First-principles data

compound, symmetry, case, method, remark, result, observed
GaAl3Sb4, P-43m, -, r2SCAN+rVV10, -, per-atom electron population of the occupied Ga(4s) states 1.1; Ga 4s-band center vs. VBM (occupied states) -6.77 eV; per-atom electron population of the occupied Ga(4p) states 2.0; per-atom electron population of the occupied Al(3p) states 1.9; per-atom electron population of the occupied Sb(5s) states 1.4; Sb 5s-band center vs. VBM (occupied states) -9.50 eV, -
Rb2Ga2O(PO4)2, "P-1, triclinic", -, r2SCAN meta-GGA, -, magnitude of e²qQ/h at the Ga site 24.0 MHz; maximum gallium nuclear quadrupole resonance (NQR) frequency 12.2 MHz; Vzz(P) -4.47 ×10²¹ V/m²; P-site field-gradient asymmetry parameter 0.13, -
Y3MoO6, R-3, -, r2SCAN+U and HSE06, -, strongest infrared line wavenumber 347 cm-1; infrared intensity IIR of the strongest IR-active phonon 1505 km/mol; infrared intensity sum 8105 km/mol; highest longitudinal-optic (LO) polar mode frequency 645 cm-1, -
InTlF6, "R-3, rhombohedral", -, DFT-LDA, doubtful: it includes the strain energy of another functional's geometry, ΔEf -2.31 eV atom⁻¹, -
BaAuGa, P63/mmc, -, r2SCAN meta-GGA, -, "Drude plasma energy ħΩ_p 3.90 eV; vF,rms 5.92 ×10⁵ m/s; resistivity–mean free path product (ρλ) 21.9 ×10⁻¹⁶ Ω m²; minimum plasma frequency 2.03 eV; maximum plasma energy ħω_p 4.55 eV; resistivity scaling figure of merit ρλ for the best axis 16.9 ×10⁻¹⁶ Ω m²", -
KGeVTe3, "P2_1/m, monoclinic", -, r2SCAN+SOC, -, spin-only saturation magnetization μ₀M_s 0.13 T, -
Y6Ge2AsTe3, C2/m, -, r2SCAN+rVV10, -, Vzz(Ge) 0.95 ×10²¹ V/m²; Ge-site field-gradient asymmetry parameter 0.23; magnitude of e²qQ/h at the Ge site 4.50 MHz; maximum germanium nuclear quadrupole resonance (NQR) frequency 0.747 MHz; Vzz(As) 1.00 ×10²¹ V/m²; As-site field-gradient asymmetry parameter 0.80, -
β-In0.25Ga1.75O3/β-Al0.5In0.25Ga1.25O3 on β-Al0.5In0.25Ga1.25O3(010), -, -, a dielectric-dependent hybrid+SOC, this method failed a lab check: barrier for holes, VBM of the first layer relative to the second layer -0.122 eV, -
silver indium ditelluride, "P-4m2, tetragonal", -, r2SCAN+rVV10, without LO-TO splitting, highest-frequency Γ mode without LO–TO splitting 177 cm-1, AgInTe2 (I-42d): highest zone-centre phonon = 168 cm⁻¹ (far-infrared reflectivity)
Sr2SnSe4, "Ama2, orthorhombic", -, r2SCAN+rVV10, -, per-atom electron population of the occupied Sn(5s) states 1.3; Sn 5s-band center vs. VBM (occupied states) -7.57 eV; per-atom electron population of the occupied Sn(5p) states 2.1; per-atom electron population of the occupied Se(4p) states 5.0; Se 4p-band center vs. VBM (occupied states) -1.49 eV, -
Rb3K2NpO6, C2/m, -, HSE06 hybrid DFT, -, theoretical min. direct gap 3.35 eV; theoretical band gap with SOC 2.93 eV; theoretical Eg^dir (with SOC) 2.95 eV, -
Zr2Mo3Mn, R-3m, -, r2SCAN meta-GGA, -, Vzz(Zr) -2.71 ×10²¹ V/m²; Zr-site field-gradient asymmetry parameter 0.00; magnitude of e²qQ/h at the Zr site 11.5 MHz; maximum zirconium nuclear quadrupole resonance (NQR) frequency 3.46 MHz; Vzz(Mo) -3.72 ×10²¹ V/m²; Mo-site field-gradient asymmetry parameter 0.62, -
Pr(SO4)Cl, "P2_1/c, monoclinic", -, r2SCAN meta-GGA, 4f levels left out, distance to the convex hull 0.0 meV atom⁻¹; density 4.24 g/cm3, -
tetragonal CoPt(100)/orthorhombic Ta3N5(001) junction, -, -, r2SCAN+rVV10, this method failed a lab check: work of separation, ideal work of separation (W_sep) 2.76 J/m2, -
C8H14CaCl2N6O4, "P-1, triclinic", -, r2SCAN+rVV10, -, n-type DOS effective mass 9.9 m0; NC (300 K) 7.8e+20 per cm³; energy difference between the first and second conduction bands 0.01 eV; hole effective mass 38 m0; hole density-of-states effective mass 14 m0; valence-band effective DOS at 300 K 1.4e+21 per cm³, -
ordered ZnSe0.25Te0.5S0.25, "Cm, monoclinic", -, BEEF-vdW, -, theoretical band gap Eg 0.79 eV, -
TaW2Co2NiB3(010), "P2_1/c, monoclinic", spin-restricted, r2SCAN meta-GGA, -, work function 4.66 eV, -
CaZnGe, "P-6m2, hexagonal", -, r2SCAN meta-GGA, -, Zn–Ge nearest-neighbor distance 2.44 Å; Ca–Ge nearest-neighbor distance 3.20 Å; Ca–Zn nearest-neighbor distance 3.22 Å, -
Mn5Co8Ga3, "R-3m, rhombohedral", -, r2SCAN meta-GGA, -, mean atomic volume 11.7 Å^3/atom, -
MoTeS, "R3m, rhombohedral", at 600 kelvin, r2SCAN+rVV10, -, a-axis lattice thermal conductivity 21 W m-1 K-1; lattice thermal conductivity along [010] 21 W m-1 K-1; κ_lat (c axis) 1.5 W m-1 K-1, -
DyPdIn, "P-62m, hexagonal", -, r2SCAN meta-GGA, -, median phonon energy weighted by contribution to the resistivity at 77 K 9.5 meV, -
Zn6Se5S, "P31m, trigonal", -, DFT-LDA, -, directional harmonic mean hole mass ⟨1/mh*⟩⁻¹ 0.261 m0, -
CaMn2Ge2, "I4/mmm, tetragonal", "neutral Ca-site vacancy, calcium-rich environment", r2SCAN meta-GGA, -, E_form 3.26 eV, -
Ni7Ge3Si, P-6m2, -, GAM, -, DOS within ~0.4 eV of EF 0.519 states/eV per atom, -